With r²SCAN, we obtain for ordered Hf0.75Zr0.25O2 (space group I-42m) a theoretical smallest direct band-gap energy Eg,dir of 5.06 eV.
In experiments on CsPbBr2Cl (alloy, Pnma), the band gap is 2.59 eV. With r²SCAN, we obtain for CsPbBr2Cl (space group Cmcm) a bandgap (r2SCAN, SOC not included) of 3.42 eV.
Calculations on Rb2CaF4 (space group I4/mmm) with HSE06 yield a theoretical smallest direct band-gap energy Eg,dir of 8.08 eV.
With r2SCAN+U, we obtain for MgTiV2O8 (space group P-1) a ρ of 3.58 g/cm3 and a formation energy with respect to competing phases of 45 meV atom⁻¹.